Simulation summary

* La3NiAl5 in P-62m: r²SCAN volume per atom 23 Å^3/atom
* Ga2 La1 Sr1 in #38: GGA-PBEsol volume per atom 28 Å^3/atom
* Rh5 Ru1 in #10: PET-OMat-S (machine-learned potential) volume per atom 14 Å^3/atom
* TaMnPd6 in P-6m2: r²SCAN volume per atom 15 Å^3/atom
* Cr1 N4 Ti1 W2 in #156, -3.6% equibiaxial strain in (0001): r²SCAN volume per atom 9 Å^3/atom
* Ga1 Li1 Ni1 in #194: r²SCAN volume per atom 12 Å^3/atom
* Au3 Li1 in #123: r²SCAN volume per atom 16 Å^3/atom [expt.: Au3 Li1 (Pm-3m): volume 15.68 Å³/atom (diffraction)]
* Na2LaBiSe4 in P2/m: SOGGA11 volume per atom 28 Å^3/atom
* Ba2 In3 Mg1 in #8: r²SCAN volume per atom 33 Å^3/atom
* Al3 C1 N3 Si1 in #156: r²SCAN volume per atom 10 Å^3/atom
* TaNi5 in F-43m, -2.4% uniaxial strain along [111]: PET-MAD-S 1.6 (machine-learned potential) volume per atom 11 Å^3/atom
* F6 Ni1 Pt1 in #148, -0.75% equibiaxial strain in (10-10): r²SCAN volume per atom 12 Å^3/atom [expt.: unstrained F6 Ni1 Pt1 (R-3): volume 12.00 Å³/atom (diffraction)]
* N1 O1 P1 in #9, +2% equibiaxial strain in (001): r²SCAN volume per atom 13 Å^3/atom
* Ge7 Rh5 in #107: r²SCAN volume per atom 16 Å^3/atom
* Ga1 In1 N7 Sc5 in #160: PET-OMat-S+D3(BJ) (machine-learned potential) volume per atom 11 Å^3/atom
* Al in Fm-3m: vdW-DF-cx volume per atom 16 Å^3/atom [expt.: volume 16.41 Å³/atom (diffraction)]
* HfTiIn2 in P4/mmm: r²SCAN volume per atom 20 Å^3/atom
* Al2 Ge2 O8 Sr1 in #15: r²SCAN volume per atom 14 Å^3/atom
* In10 Mg1 Se6 Sn1 Te12 in #1: r2SCAN+rVV10 volume per atom 34 Å^3/atom
* orthorhombic OsB2: r2SCAN+rVV10 volume per atom 9 Å^3/atom [expt.: volume 9.14 Å³/atom (diffraction)]
* Pd1 Zn5 in #59: r²SCAN volume per atom 14 Å^3/atom
* BiOF in P3m1: rev-vdW-DF2 volume per atom 17 Å^3/atom [expt.: BiOF (P4/nmm): volume 14.57 Å³/atom (diffraction)]
* Li2NpBr6 in P-31m: r2SCAN+rVV10 volume per atom 28 Å^3/atom
* Cr1 Fe1 Ge1 Ru1 in #216: r²SCAN volume per atom 12 Å^3/atom